Calculated properties

SmFeO3 (R3c); r²SCAN+U; bulk modulus 152 GPa; vs experiment: SmFeO3 (orthorhombic perovskite, Pnma): bulk modulus 183 GPa (powder, synchrotron XRD in diamond anvil cell)
Dy2OS2 (P21/c); DFT-r2SCAN; bulk modulus 100 GPa